- AlP (cubic, F-43m, 8 atoms per cell): unit cell volume (measured) 163.1 Å³
- Na2Sm2Ti3O10 (I4/mmm, 34 atoms per cell, powder XRD): unit cell volume (measured) 408.4 Å³
- HoB2 (AlB2 type, P6/mmm, 3 atoms per cell, polycrystal, X-ray diffraction): unit cell volume (measured) 35.55 Å³
- SnSe2 (hexagonal layered, P-3m1, Z = 1, powder X-ray diffraction): unit cell volume (measured) 77.11 Å³
- ReSi (FeSi type, P213, 8 atoms per cell): unit cell volume (measured) 108.8 Å³
- ZnCr2S4 (spinel, Fd-3m, Z = 8): unit cell volume (measured) 994.9 Å³
- UAgTeO7 (Pbca, 80 atoms per cell, 296 K, diffraction): unit cell volume (measured) 1181 Å³
- YbTe (Fm-3m, Z = 4, diffraction): unit cell volume (measured) 258 Å³
- Mg12Nd (β, body-centred tetragonal, I4/mmm, 26 atoms per cell, precipitate in aged Mg alloy): unit cell volume (measured) 630.3 Å³
- Ti2Ga (P63/mmc, 6 atoms per cell, diffraction): unit cell volume (measured) 96.88 Å³
- Sn (α (gray tin), diamond, Fd-3m, 8 atoms per cell, 286 K): unit cell volume (measured) 274.6 Å³
- BaRh2As2 (tetragonal ThCr2Si2 type, I4/mmm, 10 atoms per cell, single crystal X-ray diffraction): unit cell volume (measured) 209.8 Å³
- V (Im-3m, 2 atoms per cell, diffraction): unit cell volume (measured) 27.78 Å³
- H6C6NClO2 (Pnma, 64 atoms per cell, 150 K, diffraction): unit cell volume (measured) 697.6 Å³
- V2Te2O7F2 (P-1, 13 atoms per cell, 293 K, diffraction): unit cell volume (measured) 171.4 Å³
- SiO2 (stishovite, P42/mnm, Z = 2, 298 K): unit cell volume (measured) 46.3 Å³
- AgNO3 (R3c, hexagonal axes, 30 atoms per cell, diffraction structure determination): unit cell volume (measured) 382.3 Å³
- Fe2TiO4 (ulvospinel, Fd-3m, Z = 8): unit cell volume (measured) 620.7 Å³
- LaZn (B2, Pm-3m, 2 atoms per cell): unit cell volume (measured) 53.16 Å³
- CuH4C3N2Cl3 (P-1, Z = 2, 293 K, diffraction): unit cell volume (measured) 342.2 Å³
- K5HC2N4 (P4/ncc, Z = 4, 293 K, diffraction): unit cell volume (measured) 912.4 Å³
- MgTl (CsCl type, Pm-3m, Z = 1): unit cell volume (measured) 47.83 Å³
- ZnAs (Pbca, Z = 8, powder, X-ray diffraction): unit cell volume (measured) 312.4 Å³
- KNa3Al4Si4O16 (P63, 56 atoms per cell, diffraction): unit cell volume (measured) 729.4 Å³
- Cd3As2 (low-temperature tetragonal, ordered defect antifluorite, I41/acd, Z = 32, single crystal, 100 K, single-crystal X-ray diffraction): unit cell volume (measured) 4058 Å³
- PuH12Br3O6 (P2/c, Z = 2, 141 K, diffraction): unit cell volume (measured) 557.8 Å³
- Al2TiO5 (orthorhombic pseudobrookite type, Cmcm, 32 atoms per cell, powder, 300 K, Cmcm setting, time-of-flight neutron diffraction): unit cell volume (measured) 326.6 Å³
- YNi9In2 (superstructure to Ce(Mn0.55Ni0.45)11 type, P4/mbm, 24 atoms per cell): unit cell volume (measured) 325.8 Å³
- Nb3Pt (Pm-3n, Z = 2, polycrystal, X-ray Debye-Scherrer): unit cell volume (measured) 136.9 Å³
- H10C2N2O5 (P21212, 38 atoms per cell, diffraction): unit cell volume (measured) 315.4 Å³
- BiI3 (R-3, hexagonal axes, 24 atoms per cell, diffraction): unit cell volume (measured) 1014 Å³
- CoTe2 (CdI2 type, P-3m1, Z = 1, high-temperature form): unit cell volume (measured) 67.42 Å³